First-principles data

At the r2SCAN level, Cu₄KS₃ (P4/mmm, no. 123) shows a ρ_ph(300 K) along the best-conducting direction (r2SCAN) of 59.98 micro-ohm cm.
According to PBE, WC-type CMo (under an applied pressure of 15 GPa) has an average volume per atom of 10 Å³/atom.
According to MS2, BrIn (Cmcm, no. 63) has a hole effective mass m_h* harmonically averaged over directions of 0.236 m_0.
At the HSE06 level, AlNaS₂ (I4̄2d, no. 122) shows an average volume per atom of 23 Å³/atom.
According to r2SCAN with spin-orbit coupling in second variation, F₄FeK (Cmcm, no. 63) has an orbital magnetic moment of the most magnetic atom (r2SCAN) of 0.009 μB.
At the PET-OMat-S (machine-learned potential) level, Zr2Ag (I4/mmm) shows a frequency of the lowest Γ-point optical mode (negative values denote imaginary frequencies) of 111.1 cm-1.
At the LDA level, wurtzite GaN (P63mc) (-3% uniaxial strain along [0001]) shows an average volume per atom of 11 Å³/atom. In experiments on unstrained GaN (P63mc), the volume is 11.52 Å³/atom (diffraction).
According to r2SCAN, cubic perovskite CdF₃Tl has an electronic part of the relative permittivity (ε_el) of 3.04, a lowest zone-centre optical mode frequency of -45 cm-1 and a highest optical phonon frequency for q → 0 including the nonanalytic term of 464 cm-1.